Crystal & Space group & System & Theory & Result & observed \\
\hline
CsCl-type RuSi & Pm-3m & -2.4% uniaxial strain along [111] & r2SCAN meta-GGA & lowest optical-branch frequency at the BZ center (negative for an imaginary mode) 214.2 1/cm & - \\
RbNa2TaSe4 & I-42m & - & PET-OMat-S (machine-learned potential) & lowest optical-branch frequency at the BZ center (negative for an imaginary mode) 50.04 1/cm & - \\
MgScPdIn & F-43m & - & PET-MAD-S 1.6 (machine-learned potential) & lowest optical-branch frequency at the BZ center (negative for an imaginary mode) 63.01 1/cm & - \\
chalcopyrite magnesium silicon arsenide & - & - & DFT (PBEsol) & lowest optical-branch frequency at the BZ center (negative for an imaginary mode) 71.12 1/cm; direction-averaged lattice contribution to the thermal conductivity at 300 K 11.62 W/(m·K); lattice thermal conductivity perpendicular to the c axis at 300 K 11.95 W/(m·K); κ$_{ph}$ ∥ c at 300 K 10.94 W/(m·K); average lattice thermal conductivity of the isotopically pure crystal at 300 K 11.73 W/(m·K) & - \\
trigonal PbGe$_4$C & P3m1, #156 & - & PET-MAD-S 1.6 (machine-learned potential) & lowest optical-branch frequency at the BZ center (negative for an imaginary mode) 31.86 1/cm & - \\
tetragonal hafnium dioxide & P4$_2$/nmc, #137 & shear strain of +5.4% between the [001] and [110] directions & DFT (PBEsol) & lowest optical-branch frequency at the BZ center (negative for an imaginary mode) 104.3 1/cm & - \\
cubic Ba$_2$InPO$_6$ & Fm-3m, #225 & +2.25% biaxial strain parallel to (001) & HSE06 hybrid DFT & lowest optical-branch frequency at the BZ center (negative for an imaginary mode) 130.7 1/cm & - \\
orthorhombic Ag$_3$VS$_2$Se$_2$ & Cmm2, #35 & - & DFT (PBEsol) & lowest optical-branch frequency at the BZ center (negative for an imaginary mode) 40.97 1/cm & - \\
trigonal magnesium metaphosphate & P-31m, #162 & - & DFT (PBEsol) & lowest optical-branch frequency at the BZ center (negative for an imaginary mode) 282.6 1/cm; average ε$_∞$ 3.205; direction-averaged lattice contribution to the thermal conductivity at 300 K 34.15 W/(m·K); lattice thermal conductivity perpendicular to the c axis at 300 K 44.66 W/(m·K); κ$_{ph}$ ∥ c at 300 K 13.13 W/(m·K); average lattice thermal conductivity of the isotopically pure crystal at 300 K 34.94 W/(m·K) & - \\
rhombohedral barium fluorotitanate & R-3m, #166 & +1.2% strain applied along the [11-20] axis & r2SCAN meta-GGA & lowest optical-branch frequency at the BZ center (negative for an imaginary mode) -31.68 1/cm; average ε$_∞$ 2.520; orientationally averaged refractive index in the long-wavelength limit 1.588 & - \\
rhombohedral TiNbC & R3m, #160 & - & DFT (PBEsol) & lowest optical-branch frequency at the BZ center (negative for an imaginary mode) 220.5 1/cm & - \\
monoclinic Cs$_2$PbZn$_2$O$_4$ & C2/m, #12 & - & MACE-MPA-0+D3(BJ) (machine-learned potential) & lowest optical-branch frequency at the BZ center (negative for an imaginary mode) -38.29 1/cm & - \\
Ruddlesden-Popper Sr2TiO4 & I4/mmm & +1.5% shear strain between [001] and [110] & DFT (PBEsol) & lowest optical-branch frequency at the BZ center (negative for an imaginary mode) 113.9 1/cm; direction-averaged lattice contribution to the thermal conductivity at 300 K 5.349 W/(m·K); lattice thermal conductivity perpendicular to the c axis at 300 K 5.780 W/(m·K); κ$_{ph}$ ∥ c at 300 K 4.488 W/(m·K); average lattice thermal conductivity of the isotopically pure crystal at 300 K 5.367 W/(m·K) & Sr2TiO4 (I4/mmm): thermal conductivity = 2.9 W/(m K) (film, 200 nm, along c, 295 K, time-domain thermoreflectance) \\
rutile germanium oxide & - & shear strain of +1.5% between the [001] and [100] directions & rigid-ion Morse (force field) & lowest optical-branch frequency at the BZ center (negative for an imaginary mode) 216.6 1/cm & - \\
cubic ordered MgS$_{0.25}$Se$_{0.75}$ & Pm-3m, #221 & -0.8% strain applied along the [110] axis & DFT (PBEsol) & lowest optical-branch frequency at the BZ center (negative for an imaginary mode) 79.57 1/cm & - \\
rhombohedral GaSF & R3m, #160 & - & BEEF-vdW & lowest optical-branch frequency at the BZ center (negative for an imaginary mode) 95.95 1/cm & - \\
tetragonal WPt$_2$Ni & I4/mmm, #139 & keeping the WRu$_2$Ni lattice & PET-OMat-S (machine-learned potential) & lowest optical-branch frequency at the BZ center (negative for an imaginary mode) 130.2 1/cm & - \\
Co2NiIn3 & C2/m & - & DFT (PBEsol) & lowest optical-branch frequency at the BZ center (negative for an imaginary mode) 47.29 1/cm & - \\
trigonal Pb$_3$SSe$_2$ & P-3m1, #164 & +1.5% biaxial strain parallel to (0001) & DFT (PBEsol) & lowest optical-branch frequency at the BZ center (negative for an imaginary mode) 36.68 1/cm & - \\
tetragonal Au$_3$AsTe$_4$ & I-42m, #121 & - & r2SCAN meta-GGA & lowest optical-branch frequency at the BZ center (negative for an imaginary mode) 23.66 1/cm & - \\
rhombohedral Zr$_2$V$_3$Al & R-3m, #166 & - & DFT (PBEsol) & lowest optical-branch frequency at the BZ center (negative for an imaginary mode) 69.03 1/cm & - \\
tetragonal BaSr$_4$Ca & P4/mmm, #123 & - & HSEsol & lowest optical-branch frequency at the BZ center (negative for an imaginary mode) 46.94 1/cm & - \\
rhombohedral CsSbTe$_2$ & R3m, #160 & - & PET-OMat-S (machine-learned potential) & lowest optical-branch frequency at the BZ center (negative for an imaginary mode) 41.98 1/cm & - \\
trigonal MgBe$_5$S$_2$Te$_4$ & P3m1, #156 & +3% [0001] uniaxial strain, lateral dimensions fixed & r2SCAN meta-GGA & lowest optical-branch frequency at the BZ center (negative for an imaginary mode) 34.98 1/cm & - \\